Formula	Space group	System	Theory	Calculated bandgap energy [eV]	experimental value
villiaumite (sodium fluoride)	-	-0.5% biaxial strain in the (001) plane	HSE06@PBE	8.49	unstrained NaF (Fm-3m): band gap = 11.5 eV (approximate value)
MgTi4InC2	No. 187	-	r²SCAN	0.00	-
Zr3Al	Pm-3m	at 4 GPa	GGA-PBE	0.00	Zr3Al (Pm-3m) at ambient pressure: band gap = 0 eV (a metal, no gap)
PbS2	P42/mnm	-	LAK	0.00	-
lead difluoride (PbF2)	No. 189	-	HSE	4.43	PbF2 (cubic, Fm-3m): band gap = 5.0 eV
cubic indium digermanate	-	-	HSE	3.16	In2Ge2O7 (C2/m): band gap = 4.43 eV
Cd2CoWO6	No. 14	-	r2SCAN+U	2.40	-
rhombohedral sodium azide	-	-	HSE	5.35	-
CrXeF6	No. 14	-	r2SCAN+U+rVV10	1.58	-
ordered W0.5Mo0.5Se2	No. 160	-	HSE06+D3	1.33	W0.5Mo0.5Se2 (monolayer, P63/mmc): optical gap = 1.65 eV (monolayer, 12 K, photoluminescence)
Cs2ZrI6	Fm-3m	-	HSE	2.69	-
TiSiC2	No. 115	+2% biaxial strain in the (110) plane	GGA-PBE	0.29	-
cubic spinel cadmium indium oxide	-	+2.4% biaxial strain in the (001) plane	HSE06@PBE	2.15	-
monoclinic sodium metathioantimonite	No. 15	-	r²SCAN	1.19	band gap = 1.73 eV (monoclinic, powder, 300 K, UV-Vis diffuse reflectance)
Tl4HSCl3	R3m	-	DD-r2SCANH with spin-orbit coupling	2.60	-
NaLi2P	No. 225	-	HSE	2.10	-